IrNi6Cu3Ag2 (#71) was studied in DFT-r2SCAN (remark: doubtful), where its ΔH_f equals 0.22 eV per atom.
P-6m2 TaN(10-10) on F-43m ScNiSb(110) was studied in r²SCAN+rVV10 (remark: this method failed a lab check: work of separation), where its work per unit area to separate the interface into two free surfaces equals 1.76 J m-2.
Within SevenNet-l3i5 (machine-learned potential), BeF2 (#122) is found to have a mean atomic volume of 13.6 A^3/atom. Experiment gives BeF2 (P6222) a volume of 12.43 Å³/atom (diffraction).
Na2SrTeI2 (#72) was studied in r²SCAN+rVV10, where its interband spacing to the next-higher band at the electron band edge equals 0.08 eV, its smallest separation ΔE_min to the next band for near-edge hole states equals 0.03 eV, its smallest principal effective mass of holes equals 0.37 m_0, its energy separation between the VBM and the opposite-spin valence band edge equals 0.00 eV and its separation ΔE between the top valence band and the next lower band at the hole band edge equals 0.27 eV.
Cu5Sc5O13 (P1) was studied in DFT-r2SCAN, where its calculated density equals 4.69 g cm⁻³, its decomposition energy ΔE_d (compound minus competing phases) equals 60 meV atom⁻¹ and its cohesive energy E_c equals 5.69 eV per atom.
Within DFT-r2SCAN, TmFe4B (#191) is found to have a C_abs/V of a small sphere in water (400–700 nm) of 15 μm²/μm³ and a C_abs/V of a small sphere in water (700–1350 nm) of 4.4 μm²/μm³.
Within DFT-r2SCAN, Cu3TiTe2Se2 (#35) is found to have a reflectivity (450 nm) of 32 %, a reflectivity (550 nm) of 36 %, a reflectivity (633 nm) of 28 % and a reflectivity (650 nm) of 26 %.
Within DFT-HSE06, Li2PtC2 (#164) is found to have a ΔH_f of -0.20 eV per atom.